When C2H8N6O2 (Pna21) is measured, the volume is 8.52 Å³/atom (153 K, diffraction). Within r2SCAN+rVV10, C2H8N6O2 (space group Pna2_1) is found to have a V/N of 8.2 Å³/atom. tricalcium dinitride (space group P6_3/mmc) was studied in DFT-PBEsol, where its V/N equals 18.7 Å³/atom. Y4MgCo (space group F-43m) was studied in DFT-r2SCAN, where its V/N equals 26.5 Å³/atom. Within DFT-r2SCAN, La2Ag3Ga (space group Imm2) is found to have a V/N of 25.4 Å³/atom. Experimentally, ZrAl3 (I4/mmm) has a volume of 17.34 Å³/atom (diffraction). Within r2SCAN+rVV10, L12 ZrAl3 (space group Pm-3m) is found to have a V/N of 16.9 Å³/atom. Within HISS, Tl4AsBi3 (space group P-43m) is found to have a V/N of 37.1 Å³/atom. Within DFT-r2SCAN, BaAgIn4 (space group Cmcm) is found to have a V/N of 27.2 Å³/atom. Within DFT-r2SCAN, Sc4ZnIn3 (space group P4/mmm) is found to have a V/N of 21.4 Å³/atom. Within PET-OMAD-S (machine-learned potential), Ag2AuAl (space group P4/mmm) is found to have a V/N of 16.3 Å³/atom. Ag4InSn3Sb4 (space group Pm) was studied in PET-OMAD-S (machine-learned potential), where its V/N equals 23.0 Å³/atom. Sc2Mo (space group I4/mmm) was studied in DFT-r2SCAN, where its V/N equals 21.0 Å³/atom. Within DFT-r2SCAN, CuAlP2Se6 (space group R3) is found to have a V/N of 24.3 Å³/atom. Na5CmO5 (space group C2/m) was studied in DFT-r2SCAN, where its V/N equals 14.1 Å³/atom. CrAlB4 (space group Immm) was studied in DFT-r2SCAN, where its V/N equals 8.1 Å³/atom. Within DFT-r2SCAN, K2SmYO4 (space group P2/m) is found to have a V/N of 16.6 Å³/atom. Y2Zn2NiPtGe4 (space group C222) was studied in PET-OMat-S (machine-learned potential), where its V/N equals 17.7 Å³/atom. When SbI3 (R-3) is measured, the volume is 42.20 Å³/atom (diffraction). Within r2SCAN+rVV10, trigonal antimony(III) iodide is found to have a V/N of 41.2 Å³/atom. Within DFT-r2SCAN, Sc2AlN3 (space group I4/mmm) (-1% biaxial strain in the (001) plane) is found to have a V/N of 10.4 Å³/atom. Measurements on unstrained In2O3 (R-3c) find a volume of 12.61 Å³/atom (diffraction). In2O3 (space group C2/m) (-3% uniaxial strain along [100]) was studied in DFT-HSE06, where its V/N equals 12.1 Å³/atom. Within HISS, V3Se (space group I-42m) (+4.5% axial strain in the [001] direction) is found to have a V/N of 13.3 Å³/atom. ordered AlAs0.5Sb0.5 (space group R3m) was studied in DFT (LDA), where its V/N equals 25.3 Å³/atom. In experiments on C (Fd-3m), the volume is 5.67 Å³/atom (293 K, diffraction). Within DFT-r2SCAN, carbon (space group Fd-3m) is found to have a V/N of 5.6 Å³/atom. Within DFT-r2SCAN, Fe3In (space group Fm-3m) is found to have a V/N of 14.0 Å³/atom. Within DFT-r2SCAN, Y3Mg2Zn (space group P4/mmm) is found to have a V/N of 25.9 Å³/atom.